Mn3N in #182 by HSE (remark: not the ground state; doubtful; without LO-TO splitting) → highest Γ-point phonon frequency 466 cm-1
BiInO2S in P4mm, on the lattice of BiGaO2S by GGA-PBEsol (remark: without LO-TO splitting) → highest Γ-point phonon frequency 624 cm-1
ZnSrSO5 in #15 by HISS (remark: without LO-TO splitting) → highest Γ-point phonon frequency 890 cm-1
In3NaP2Te2 in #115, -3% biaxial strain in the (001) plane, other dimensions held by r²SCAN (remark: without LO-TO splitting) → highest Γ-point phonon frequency 332 cm-1
wolframite-type NbScO4, +3% biaxial strain in the (001) plane by GGA-PBEsol (remark: without LO-TO splitting) → highest Γ-point phonon frequency 777 cm-1
CuSrAsF in #129, +3.38% shear strain between [100] and [001] by GGA-PBEsol (remark: without LO-TO splitting) → highest Γ-point phonon frequency 290 cm-1
Y3GaAl2N6 in P3m1 by MACE-MPA-0 (machine-learned potential) (remark: without LO-TO splitting) → highest Γ-point phonon frequency 692 cm-1
KBa2AgBr6 in R3 by MACE-MPA-0 (machine-learned potential) (remark: without LO-TO splitting) → highest Γ-point phonon frequency 127 cm-1
BiSbS3 in #62 by r2SCAN+rVV10 (remark: without LO-TO splitting) → highest Γ-point phonon frequency 327 cm-1
ordered In0.5Al0.5P0.25Sb0.75 in #160, on the lattice of In2Ga2PSb3 by r²SCAN (remark: without LO-TO splitting) → highest Γ-point phonon frequency 420 cm-1
SnRhZrLi in #216 by DFT-LDA (remark: without LO-TO splitting) → highest Γ-point phonon frequency 395 cm-1
marcasite FeS2 in #58, at 4 GPa by PET-OMAD-S (machine-learned potential) (remark: without LO-TO splitting) → highest Γ-point phonon frequency 472 cm-1; vs experimental value: FeS2 (Pnnm) at ambient pressure: highest zone-centre phonon = 455 cm⁻¹ (Raman scattering)
GeAs4Se7 in #164 by r2SCAN+rVV10 (remark: has imaginary modes; without LO-TO splitting) → highest Γ-point phonon frequency 252 cm-1
BaAgSi6 in P4/mmm by GGA-PBEsol (remark: without LO-TO splitting) → highest Γ-point phonon frequency 403 cm-1
ordered CuSiAs1.5P0.5 in #5 by r²SCAN (remark: without LO-TO splitting) → highest Γ-point phonon frequency 439 cm-1
NiTi8 in #139 by GGA-PBEsol (remark: without LO-TO splitting) → highest Γ-point phonon frequency 267 cm-1